DFT results

crystal, symmetry, case, method, remark, result, experimental value
scheelite-type lutetium orthovanadate, -, -, PBEsol+U, -, mean atomic volume 11.3 Å^3/atom, "LuVO4 (I41/amd): volume 12.80 Å³/atom (298 K, diffraction)"
CaNiAu, Imma, -, r2SCAN, -, mean Bader charge on calcium atoms 1.34 e; mean Bader charge on nickel atoms -0.32 e; mean Bader charge on gold atoms -1.02 e, -
Zr2Ir3Al, P63/mmc, -, r2SCAN, -, imaginary part of the interband dielectric function at 0.5 eV 76; imaginary part of the interband dielectric function at 0.75 eV 44; imaginary part of the interband dielectric function at 1 eV 32; imaginary part of the interband dielectric function at 1.25 eV 42; imaginary part of the interband dielectric function at 1.5 eV 36; imaginary part of the interband dielectric function at 2 eV 21, -
PdSnIn2, Cmmm, -, r2SCAN+SOC, -, heat of formation -0.12 eV/atom, -
NbSn deposited on a-ZrO2, -, -, r2SCAN, a learned potential made the glass, vacuum work function of the separated metal slab 4.275 eV; unrelaxed work of separation 0.696 J m⁻², -
YZnIn, P-6m2, -, HSE06, doubtful: it includes the strain energy of another functional's geometry, heat of formation -0.53 eV/atom, -
MgZn3S4, I-42m, "Li on Mg's site, in the growth that favours it most", r2SCAN with HSE06 band edges, -, "defect formation energy ΔH_D,q (q = +1, E_F = E_V) 0.84 eV; defect formation energy ΔH_D,q (q = 0, E_F = E_V) 1.06 eV; defect formation energy ΔH_D,q (q = -1, E_F = E_V) 1.69 eV", -
Ac3AlS6, Cmc21, -, HSE06, -, theoretical smallest direct gap 3.35 eV, -
orthorhombic GeS, Pnma, -, HSE06, -, theoretical smallest direct gap 1.67 eV; theoretical band gap including spin-orbit coupling 1.33 eV, "smallest direct gap 1.7 eV (single crystal, 20 K, photoreflectance), band gap 1.65 eV (orthorhombic, direct)"
Rh2WO6, P42/mnm, p-type conduction, HSE06 with spin–orbit coupling, -, Seebeck coefficient at 900 K and a carrier concentration of 1e+18 cm⁻³ 620 uV/K; Seebeck coefficient at 900 K and a carrier concentration of 1e+19 cm⁻³ 622 uV/K; Seebeck coefficient at 900 K and a carrier concentration of 1e+20 cm⁻³ 426 uV/K; Seebeck coefficient at 900 K and a carrier concentration of 1e+21 cm⁻³ 228 uV/K, -
Ni5SbSe2, I4/mmm, -, r2SCAN+rVV10, -, reflectivity (450 nm) 45 %; reflectivity (550 nm) 61 %; reflectivity (633 nm) 61 %; reflectivity (650 nm) 60 %, -
FeSn2F6, P-1, -, r2SCAN+U+rVV10, -, Bader volume averaged over Fe sites 11.3 Å3; Bader volume averaged over Sn sites 19.4 Å3; Bader volume averaged over F sites 13.5 Å3, -